Computed values

At the PBEsol+SOC level, BaPtSi3 (I4mm) shows a superconducting gap Δ of 0.15 meV, a superconducting gap spread of 47 %, a superconducting London penetration depth of 55 nm, a coherence length of 630 nm, an electronic heat capacity coefficient renormalised by electron-phonon coupling of 5.9 mJ/(K² mol of formula units) and a DOS at EF summed over both spin channels of 0.34 per eV per atom. As measured, it has a Sommerfeld coefficient of 5.7 mJ/(mol K²) (BaNiSn3 type, heat capacity). According to DFT (r2SCAN), LaRhSi3 (I4mm) has a superconducting gap Δ of 0.34 meV, a superconducting gap spread of 66 %, a superconducting London penetration depth of 57 nm, a coherence length of 230 nm, an electronic heat capacity coefficient renormalised by electron-phonon coupling of 6.6 mJ/(K² mol of formula units) and a DOS at EF summed over both spin channels of 0.37 per eV per atom. As measured, it has a Sommerfeld coefficient of 6.05 mJ/(mol K²) (at a low temperature, from the heat capacity, on a polycrystal). At the PBEsol+SOC level, LaIrSi (P2_13) shows a superconducting gap Δ of 0.019 meV, a superconducting London penetration depth of 110 nm, a coherence length of 2600 nm, an electronic heat capacity coefficient renormalised by electron-phonon coupling of 3.5 mJ/(K² mol of formula units), a DOS at EF summed over both spin channels of 0.35 per eV per atom and an unscreened plasma frequency of 2.2 eV. Experiment gives it a Sommerfeld coefficient of 2.799 mJ/(mol K²) (at a low temperature, from the heat capacity, on a polycrystal). At the DFT (r2SCAN) level, Mo2C (dimolybdenum carbide) (Pnnm) shows a superconducting gap Δ of 1.2 meV, a superconducting gap spread of 36 %, a superconducting London penetration depth of 43 nm, a coherence length of 53 nm, an electronic heat capacity coefficient renormalised by electron-phonon coupling of 7.1 mJ/(K² mol of formula units) and a DOS at EF summed over both spin channels of 0.57 per eV per atom. Experimentally, MoC0.5 (α-Mo2C, orthorhombic, Pbcn) has a Sommerfeld coefficient of 3.41 mJ/(mol K²) (carbon ordered, low-temperature heat capacity). At the DFT (r2SCAN) level, LaPt (Cmcm) shows a superconducting gap Δ of 0.053 meV, a superconducting London penetration depth of 45 nm, a coherence length of 1700 nm, an electronic heat capacity coefficient renormalised by electron-phonon coupling of 4.9 mJ/(K² mol of formula units), a DOS at EF summed over both spin channels of 0.72 per eV per atom and an unscreened plasma frequency of 5.3 eV. In the lab, it shows a Sommerfeld coefficient of 6 mJ/(mol K²). According to DFT (r2SCAN), C40 NbSi2 (P6422) has a superconducting gap Δ of 0.034 meV, a superconducting London penetration depth of 66 nm, a coherence length of 2100 nm, an electronic heat capacity coefficient renormalised by electron-phonon coupling of 3.1 mJ/(K² mol of formula units), a DOS at EF summed over both spin channels of 0.33 per eV per atom and an unscreened plasma frequency of 3.5 eV. Experiment gives NbSi2 (P6422) a Sommerfeld coefficient of 3.45 mJ/(mol K²) (low-temperature specific heat) and a plasma energy of 2.3 eV (optical).